DFT results

EuNb₂O₇Rb₂ in I4/mmm by r²SCAN → volume 15.0 Å³ per atom
GeRh₅Ti₂ in Pbam by r²SCAN → volume 14.0 Å³ per atom
GaNi₂P in P2₁/c by r²SCAN → volume 12.4 Å³ per atom
Ni₄Sc₁₁Zn₉ in Cmmm by r²SCAN → volume 17.3 Å³ per atom
BeZnSe2 in Pna21, at 3 GPa by r²SCAN → volume 19.0 Å³ per atom
MgSbZr in P4/nmm by SOGGA → volume 22.6 Å³ per atom
C₄NTa₅ in R-3m by HSE → volume 10.9 Å³ per atom
CdBe3S3Se in Pmm2 by LDA → volume 16.7 Å³ per atom
AuNbSbTe₄ in C2/m by r2SCAN+rVV10 → volume 29.1 Å³ per atom
PtAuBi in F-43m by r²SCAN → volume 22.6 Å³ per atom
CoGa₃Hf₄ in Pmm2 by r²SCAN → volume 17.9 Å³ per atom
As₂CdSn₂ in R-3m by r2SCAN+rVV10 → volume 24.3 Å³ per atom
ordered Ba₀.₂₅Sr₀.₇₅O in Pm-3m, at 4 GPa by PET-MAD-S 1.6 (machine-learned potential) → volume 17.5 Å³ per atom
AsHgSbSr₂ in Cmc2₁ by r2SCAN+rVV10 → volume 30.7 Å³ per atom
In2GaAlN4 in Imm2, +2% biaxial strain in the (001) plane by r²SCAN → volume 13.5 Å³ per atom
S₆Sb₂V₃ in P6₃/mcm by r²SCAN → volume 20.2 Å³ per atom
Ni₂PdPt₃ in P4/mmm by r²SCAN → volume 13.8 Å³ per atom
NaPrSe₂ in R-3m by r2SCAN+rVV10 → volume 27.3 Å³ per atom
MnSe₃Y in Pnma by r²SCAN → volume 21.5 Å³ per atom
γ-lithium aluminum oxide by r2SCANh → volume 10.3 Å³ per atom [expt.: volume = 10.52 Å³/atom (diffraction)]
MgCd2S2Se in I-4m2, +2.4% biaxial strain in the (001) plane by PET-MAD-S 1.6 (machine-learned potential) → volume 25.7 Å³ per atom
BaCuIr₂ in R3m, -2.4% biaxial strain parallel to (0001) by r2SCAN-L → volume 22.1 Å³ per atom
Co₂Pt₃Rh in Cmmm by r²SCAN → volume 13.8 Å³ per atom
Al₁₂O₁₇ in R3m by r²SCAN → volume 10.7 Å³ per atom